Tables give the electron affinity of iron as 15 kJ/mol.

The electron affinity of astatine is 233 kJ/mol.